First-principles data

crystal; symmetry; system; functional; result; experiment
Nb₂NiS₅; #63; atomically thin sheet, 1L; PBE+D3(BJ); cleavage energy E_cl 0.47 J m-2; -
Al₆Ba₂S₁₁; #1; -; PBEsol, quasi-harmonic to first order; "direction-averaged linear CTE at room temperature from PBEsol 11.4 ×10⁻⁶ K⁻¹; DFT-PBEsol average linear TEC in the range 300–1000 K 12.3 ×10⁻⁶ K⁻¹; PBEsol Grüneisen parameter γ at room temperature 0.63; PBEsol thermal pressure coefficient at room temperature 0.98 MPa/K"; -
stishovite (SiO2); P42/mnm; -; LDA; "theoretical maximum gap around the Fermi energy 5.682 eV; theoretical occupied-unoccupied gap 5.682 eV"; optical gap 8.75 eV (single crystal, 290 K, optical absorption threshold)
irarsite (AsIrS); #198; -; r²SCAN; "crystal density 10.13 g/cc; formation energy with respect to competing phases 6 meV per atom; E_coh per atom 5.01 eV atom⁻¹"; AsIrS (pyrite-type derivative): density 10.23 g/cm³ (298 K, X-ray density)
Cu2Al; I4/mmm; -; r²SCAN; "planar-surface α_s 28 %; −ε_1/ε_2 at 800 nm 2.20; R at 800 nm 84 %; daylight transmittance at a film thickness of 10 nm 39 %; polarised reflectance contrast ΔR at 800 nm 6 points"; -
LuNi2In7; I4/mmm; -; r²SCAN; "crystal density 8.65 g/cc; formation energy with respect to competing phases -15 meV per atom; E_coh per atom 3.35 eV atom⁻¹; density of states at the Fermi level 0.31 per eV per atom"; -
rocksalt calcium sulfide; #225; -1.6% isotropic strain within the (111) plane; PBE0@PBE; theoretical min. direct gap 4.996 eV; unstrained CaS (NaCl type, Fm-3m): smallest direct gap 5.34 eV (single crystal, 2 K, direct gap at X point)
HgO₂Pb; #166; -; GLLB-SC; theoretical energy band gap 2.32 eV; -